According to r2SCAN, tetragonal TiMnCo2C (P4/mmm, no. 123) has a largest atomic moment of 3.34 μB, a magnetisation of 1.29 T, a size of the spin polarisation at Fermi level of 18 % and a lead of parallel spins over the best other order of 72 meV per magnetic atom.
According to r2SCAN, monoclinic CuMnSeI (Cc, no. 9) has a largest atomic moment of 4.22 μB, a magnetisation of 0.00 T and a lead of parallel spins over the best other order of -67 meV per magnetic atom.
At the r2SCAN level, cubic GdRh3H4 (Pm-3n, no. 223) shows a largest atomic moment of 6.88 μB, a magnetisation of 1.06 T, a size of the spin polarisation at Fermi level of 11 % and a lead of parallel spins over the best other order of 1 meV per magnetic atom.
At the PBE level, orthorhombic CsFe2O3(OH) (Ama2, no. 40) shows a largest atomic moment of 3.12 μB, a magnetisation of 0.00 T and a lead of parallel spins over the best other order of -681 meV per magnetic atom.
At the HSE06+D3 level, monoclinic WF3 (C2/m, no. 12) shows a largest atomic moment of 0.80 μB and a magnetisation of 0.00 T.
At the r2SCAN+rVV10 level, trigonal CoAlCrS4 (P3m1, no. 156) shows a largest atomic moment of 2.75 μB, a magnetisation of 0.00 T, a size of the spin polarisation at Fermi level of 0.0 % and a lead of parallel spins over the best other order of -88.4 meV per magnetic atom.
At the r2SCAN+U level, monoclinic HgMn3O6 (C2/m, no. 12) shows a largest atomic moment of 2.90 μB, a magnetisation of 0.91 T, a size of the spin polarisation at Fermi level of 91 % and a lead of parallel spins over the best other order of 5 meV per magnetic atom.
At the r2SCAN level, tetragonal NpAu2Si2 (I4/mmm, no. 139) shows a largest atomic moment of 3.84 μB and a size of the spin polarisation at Fermi level of 0.0 %.
At the r2SCAN level, trigonal Mn3Si2Te6 (P-31c, no. 163) shows a largest atomic moment of 4.47 μB, a magnetisation of 0.19 T and a lead of parallel spins over the best other order of -51 meV per magnetic atom. Experiment gives it an ordered moment of 4.2 μB (single crystal, for Mn, 4 K, single-crystal neutron diffraction).
At the r2SCAN+U level, tetragonal Rb2FeCl4 (I4/mmm, no. 139) shows a largest atomic moment of 3.60 μB, a magnetisation of 0.00 T and a lead of parallel spins over the best other order of -40 meV per magnetic atom.
According to r2SCAN, trigonal NbCu2P2 (P-3m1, no. 164) has a largest atomic moment of 0.40 μB, a magnetisation of 0.00 T, a size of the spin polarisation at Fermi level of 0.0 % and a lead of parallel spins over the best other order of -9 meV per magnetic atom.
At the r2SCAN level, Al2IrO6 (P42/mnm) shows a largest atomic moment of 0.34 μB, a magnetisation of 0.00 T, a size of the spin polarisation at Fermi level of 0.0 % and a lead of parallel spins over the best other order of -13.3 meV per magnetic atom.
At the r2SCAN level, monoclinic Na2AgF4 (P21/c, no. 14) (remark: the magnetic order is undecided) shows a largest atomic moment of 0.57 μB, a magnetisation of 0.11 T and a lead of parallel spins over the best other order of 0.1 meV per magnetic atom.
According to r2SCAN, monoclinic Ba2GdPaO6 (P21/c, no. 14) (remark: the magnetic order is undecided) has a largest atomic moment of 6.85 μB, a magnetisation of 0.00 T and a lead of parallel spins over the best other order of 0.0 meV per magnetic atom.
At the PBE level, Na3Cr2O4F (R3m) shows a largest atomic moment of 2.37 μB, a magnetisation of 0.00 T and a lead of parallel spins over the best other order of -39 meV per magnetic atom.
At the r2SCAN level, orthorhombic BaCu3O4 (Cmmm, no. 65) shows a largest atomic moment of 0.57 μB and a magnetisation of 0.00 T.
At the r2SCAN level, tetragonal Rh2CoGa (P4/mmm, no. 123) shows a largest atomic moment of 2.30 μB, a magnetisation of 0.69 T, a size of the spin polarisation at Fermi level of 72 % and a lead of parallel spins over the best other order of 88 meV per magnetic atom.
At the r2SCAN level, Cd2Cr3RhSe8 (C2/c) shows a largest atomic moment of 2.94 μB, a magnetisation of 0.33 T and a lead of parallel spins over the best other order of 11 meV per magnetic atom.
At the r2SCAN level, hexagonal BaMn2Al9 (P6/mmm, no. 191) shows a largest atomic moment of 1.96 μB, a magnetisation of 0.20 T, a size of the spin polarisation at Fermi level of 41 % and a lead of parallel spins over the best other order of 40 meV per magnetic atom.
At the PBE level, Cs4CrS4 (I-43m) shows a largest atomic moment of 1.69 μB, a magnetisation of 0.04 T and a lead of parallel spins over the best other order of 0.0 meV per magnetic atom.
According to r2SCAN+rVV10, monoclinic CsFeF3 (C2/m, no. 12) has a largest atomic moment of 3.44 μB, a magnetisation of 0.29 T and a lead of parallel spins over the best other order of -22 meV per magnetic atom. Measurements on CsFeF3 (6H, P63/mmc) find a saturation moment per atom of 0.28 μB.
At the PBE level, tetragonal Pu2RuHg (P4/mmm, no. 123) shows a largest atomic moment of 5.44 μB, a magnetisation of 0.57 T, a size of the spin polarisation at Fermi level of 44 % and a lead of parallel spins over the best other order of -15 meV per magnetic atom.
At the r2SCAN+rVV10 level, hexagonal GdO(OH) (P63mc, no. 186) shows a largest atomic moment of 6.86 μB, a magnetisation of 0.00 T and a lead of parallel spins over the best other order of -1.4 meV per magnetic atom.
At the r2SCAN level, triclinic SrAcVTcO6 (P-1, no. 2) shows a largest atomic moment of 1.49 μB, a magnetisation of 0.09 T and a lead of parallel spins over the best other order of -231 meV per magnetic atom.
At the r2SCAN+U level, cubic Ba2MnPoO6 (Fm-3m, no. 225) shows a largest atomic moment of 2.85 μB, a magnetisation of 0.00 T and a lead of parallel spins over the best other order of -30 meV per magnetic atom.
At the r2SCAN level, Na6Fe4O9 (C2) shows a largest atomic moment of 3.52 μB, a magnetisation of 0.00 T and a lead of parallel spins over the best other order of -305 meV per magnetic atom.
At the r2SCAN+U level, Ca2Fe3O8 (P1) shows a largest atomic moment of 3.85 μB, a magnetisation of 0.00 T and a lead of parallel spins over the best other order of -45 meV per magnetic atom.
At the r2SCAN+rVV10 level, rhombohedral BaRuF6 (R-3, no. 148) shows a largest atomic moment of 1.19 μB, a magnetisation of 0.21 T and a lead of parallel spins over the best other order of 1 meV per magnetic atom.
At the r2SCAN+U level, NaNi2MnO6 (C2) shows a largest atomic moment of 2.59 μB, a magnetisation of 0.00 T and a lead of parallel spins over the best other order of -13 meV per magnetic atom.
According to r2SCAN+U, NaFe2O3 (C2/m) has a largest atomic moment of 3.66 μB, a magnetisation of 0.00 T and a size of the spin polarisation at Fermi level of 0.0 %.
At the r2SCAN+U level, AgWF8 (P21/m) shows a largest atomic moment of 0.50 μB and a magnetisation of 0.00 T.
At the r2SCAN+rVV10 level, ε-FeO(OH) shows a largest atomic moment of 3.74 μB, a magnetisation of 0.00 T and a lead of parallel spins over the best other order of -304 meV per magnetic atom. Experimentally, FeO(OH) (Pnma) has an ordered moment of 4.45 μB (powder, for Fe, neutron diffraction). Experimentally, FeO(OH) (goethite, Pnma) has a saturation magnetisation of 0.0025 T (weak parasitic ferromagnetism, approximate).